Simulation summary

Crystal, Symmetry, System, experiment, Functional, Result
MoZnSrBaO6, "F-43m, #216", -, -, DFT-HSE06, minimum optical phonon frequency ω_min at the Γ point (imaginary modes negative) -70.64 cm^-1
AlCuMg, "Imma, #74", at p = 15 GPa, -, vdW-DF2, volume 14.3 A^3/atom
defect chalcopyrite In2ZnSe4, -, -, -, r2SCAN+rVV10, magnetic moment 0.00 μ_B/atom
Sc3IrZn8, R3m, -, -, DFT-r2SCAN, orbital-resolved DOS at E_F for Sc 3d (eV⁻¹ per Sc atom) 0.84; orbital-resolved DOS at E_F for Ir 5d (eV⁻¹ per Ir atom) 0.23; orbital-resolved DOS at E_F for Zn 3d (eV⁻¹ per Zn atom) 0.010
WSe2O, "P4/mmm, #123", -, -, DFT (LDA), density of states within about 0.4 eV of the Fermi energy 0.348 states/eV per atom
Al2Ca5, "R-3m, #166", -, -, DFT-r2SCAN, calculated VBM–CBM gap 0.00 eV
InSb2O6, "P-31m, #162", -, -, r2SCAN+rVV10, volume 12.7 A^3/atom
BiAgOSe, "P4/nmm, #129", -, "band gap = 0.95 eV (powder, diffuse reflectance)", DFT-HSE06, calculated E_g (direct) 1.36 eV; calculated fundamental gap including spin–orbit effects 0.88 eV; calculated minimum vertical band gap in the presence of SOC 1.00 eV
Sn2Ni2Sr, "P4/nmm, #129", "(101) face, terminated by half a layer of Sr, with NiSn beneath", -, DFT-r2SCAN, out-of-plane displacement of outer strontium atoms (positive away from the slab centre) -0.19 Å
NbLaMg2O6, "R3, #146", -, -, DFT-HSE06, calculated minimum direct band gap 5.384 eV
Ca2Ba3, "Cmcm, #63", -, -, DFT-r2SCAN, μ_0M 0.003 T; Fermi-level spin polarization 17 %
AuCu8Ni2, "C2/m, #12", -, -, DFT-r2SCAN, real relative permittivity (n² − k²) at 633 nm -12; ε_2 at 633 nm 16